Simulation summary

In the lab, Cu2MgS4Si (Pmn21) shows a volume of 18.83 Å³/atom (293 K, diffraction). When Cu2MgS4Si [Pmn2_1] is calculated with vdW-DF3-opt2, the volume is 18.7 Å³/atom.
When MgScY2 [Cmmm] is calculated with r²SCAN, the net moment is 0.00 μB/atom.
We ran r2SCAN with HSE06 band edges on Y vacancy in YAG (Y3Al5O12) [Ia-3d] and found that its transition level above valence band (-2/-3) is 2.73 eV and its transition level below conduction band (-2/-3) is 3.53 eV.
When AgCa2Ga3 [Fmmm] is calculated with r²SCAN, the energy of formation is -0.50 eV/atom.